Computed values

Task: estimate the DFT-r2SCAN result for Sr8CaMg2 (C2/m).
Answer: site moments (Ca) 0.05 μB and site moments (Mg) 0.05 μB

Task: estimate the DFT-r2SCAN result for germanium telluride (GeTe) (Pnma).
Answer: Frohlich binding (hole) 4 meV and Frohlich binding (electron) 4 meV

Q: What does DFT-r2SCAN give for V2Te3 (R-3c)?
A: The field gradient Vzz (V) is 1.50 ×10²¹ V/m², the field gradient's asymmetry (V) is 0.00, the quadrupole coupling size (V) is 1.88 MHz, the highest NQR line (V) is 0.404 MHz, the field gradient Vzz (Te) is 6.47 ×10²¹ V/m² and the field gradient's asymmetry (Te) is 0.81.

Task: estimate the DFT-r2SCAN result for Ti2SnP (R3m).
Answer: mean Bader charge (Ti) 1.30 e, mean Bader charge (Sn) -0.86 e and mean Bader charge (P) -1.74 e

Q: What does DFT-r2SCAN give for olivine-type lithium tetrachlorozincate?
A: The mean Bader charge (Li) is 0.92 e, the mean Bader charge (Zn) is 1.17 e and the mean Bader charge (Cl) is -0.75 e.

Q: What does HSE06+D3 give for (OF2)(CF4) (Imm2)?
A: The computed least direct gap is 6.58 eV, the density is 1.58 g/cm³ and the energy above competing phases is 36 meV/atom.

Q: What does DFT-HSE06 give for Cs2SrCaBr6 (Fm-3m)?
A: The lowest optical phonon at the zone centre (negative if imaginary) is -27.07 cm⁻¹.

Q: What does DFT-r2SCAN give for MgTaN2 (I41/amd)?
A: The resistivity times mean free path along worst axis is 41.9 ×10⁻¹⁶ Ω m².

Q: What does DFT-r2SCAN give for the (20-1) surface of Cs2PaF7 (C2/c) (terminated by F over F)?
A: The tensile surface stress averaged over directions is 0.3 N/m.

Q: What does DFT-r2SCAN give for the (P(Si)–Vac(Si)) defect complex in hafnon (hafnium silicate) (remark: P_Si–v_Si(-3) may not be converged; P_Si–v_Si can rearrange into a lower defect)?
A: The metastable transition level above valence band (-2/-3) is 1.94 eV.

Task: estimate the DFT-r2SCAN result for MgIn2Al (I-4m2).
Answer: electrons per atom (filled shells, In 5s) 1.3, band centre from the Fermi level (filled shells, In 5s) -5.16 eV, electrons per atom (filled shells, In 5p) 2.2, band centre from the Fermi level (filled shells, In 5p) -3.65 eV, electrons per atom (filled shells, Al 3p) 2.2 and band centre from the Fermi level (filled shells, Al 3p) -3.49 eV

Q: What does DFT-r2SCAN give for Ti2Pd3 (C2/m)?
A: The formation energy is -0.59 eV per atom.

Task: estimate the DFT-r2SCAN result for a self-trapped electron polaron in BaSi6ON8 (Imm2) (remark: the carrier may be free).
Answer: trapping energy 0.47 eV, level below conduction band 2.07 eV, distortion energy 1.60 eV and hopping barrier 0.47 eV

Task: estimate the DFT-r2SCAN result for LaAuAl4 (Cmcm).
Answer: width of hyperbolic range 0.00 eV and mean interband ε2 from 800 to 2500 nm 47

Q: What does DFT-r2SCAN give for Ni2PtGe (Cmcm)?
A: The width of hyperbolic range is 0.00 eV and the mean interband ε2 from 800 to 2500 nm is 37.

Task: estimate the DFT-r2SCAN result for CdZnSeS (R3m) (remark: signs depend on the cell's orientation).
Answer: ions' part of the Pockels coefficient (r33) -0.36 pm/V, ions' part of the Pockels coefficient (r22) 0.91 pm/V, ions' part of the Pockels coefficient (r51) 0.60 pm/V and ions' part of the Pockels coefficient (r13) 0.27 pm/V

Q: What does r2SCAN+rVV10 give for C4H10Sb (P-1)?
A: The electron density of states mass is 1.7 m_e, the effective density of conduction states at 300 K is 5.5e+19 per cm³, the distance to the next conduction band is 0.01 eV, the hole mass is 0.27 m_e, the hole density of states mass is 1.3 m_e and the effective density of valence states at 300 K is 3.6e+19 per cm³.

Q: What does r2SCAN+rVV10 give for C12H16Cl3N8Rh (P-1)?
A: The energy above hull is 250 meV/atom, the cohesive energy is 4.59 eV/atom and the density is 1.88 g/cm³.

Task: estimate the DFT-r2SCAN result for CaIn2 (P6_3/mmc) (under biaxial strain of +3% in the (11-20) plane).
Answer: strain normal to the (11-20) plane -1.639 %

Task: estimate the r2SCAN+D3(BJ) result for B2PAs (I-42d) (-1.5% uniaxial strain along [110]).
Answer: energy relative to the unstrained cell 3.300 meV/atom and uniaxial stress, positive in tension -5.723 GPa

Task: estimate the DFT-r2SCAN result for Ti3Ni3GeSi2 (P-62m).
Answer: quadrupole coupling size (Ni) 4.24 MHz, highest NQR line (Ni) 2.35 MHz, field gradient Vzz (Ge) -4.35 ×10²¹ V/m², field gradient's asymmetry (Ge) 0.00, quadrupole coupling size (Ge) 20.6 MHz and highest NQR line (Ge) 3.44 MHz

Q: What does r2SCAN+U give for MnIn3O6 (R-3)?
A: The energy above hull is 48 meV/atom and the density is 6.60 g/cm³.

Q: What does PET-OMAD-S (machine-learned potential) give for Sr2YAgSe4 (P2/m)?
A: The shear modulus (Hill average) is 23.18 GPa, the Young's modulus (Hill average) is 60.73 GPa, the Poisson's ratio (Hill average) is 0.310, the longitudinal speed of sound in a polycrystal is 3.933 km/s, the transverse speed of sound in a polycrystal is 2.063 km/s and the elastic Debye temperature is 231.2 K.

Task: estimate the r2SCAN with HSE06 band edges result for the point defect Fe(Si) in 3C-silicon carbide (F-43m).
Answer: emission width at 300 K (electron capture at charge +1) 0.34 eV

Task: estimate the DFT-r2SCAN result for monoclinic Ba2BiTaO6 (under biaxial strain of +3% in the (100) plane).
Answer: volume 16.4 Å³ per atom

Q: What does DFT-PBEsol give for CeAuSbBi (Pmm2)?
A: The density of states within about 0.4 eV of the Fermi level is 2.014 states/eV per atom, the spin polarisation near the Fermi level is 49.17 % and the largest spin moment on one atom is 0.546 μB.

Q: What does G0W0+BSE give for Ca3Ti2O7 (I4/mmm)?
A: The binding energy of the lowest direct exciton is 0.431 eV, the energy of the lowest bright exciton is 3.662 eV and the refractive index at 589 nm with excitons is 2.248.
In experiments on Ca3Ti2O7 (Cmc21), the refractive index is 2.16 (at 589 nm, least principal value).

Task: estimate the r2SCAN+U result for SrZnO2 (Cmcm).
Answer: volume 14.8 Å³ per atom
As measured, SrZnO2 (Pnma) has a volume of 13.90 Å³/atom (diffraction).

Q: What does DFT-r2SCAN give for CaPb2TeO6 (P21/c)?
A: The electron density of states mass is 1.2 m_e, the effective density of conduction states at 300 K is 3.3e+19 per cm³, the distance to the next conduction band is 0.00 eV, the hole mass is 2.5 m_e, the hole density of states mass is 4.0 m_e and the effective density of valence states at 300 K is 2e+20 per cm³.

Q: What does MS-PBEl give for TiV2Ga3 (Cmmm)?
A: The computed band gap is 0.00 eV.

Task: estimate the DFT-r2SCAN result for Cu5Au6Ge (Cmmm).
Answer: unscreened plasma energy of free electrons 6.58 eV, least unscreened plasma energy over polarisations 6.29 eV, plasmonic quality −ε1/ε2 at 633 nm 1.3, sunlight absorbed by an opaque piece 24 %, daylight through a 10 nm film 36 % and width of hyperbolic range 0.00 eV

Q: What does DFT-PBEsol give for MgZn5S3Se3 (P3m1) (under biaxial strain of +1.2% in the (0001) plane)?
A: The static dielectric constant is 9.4.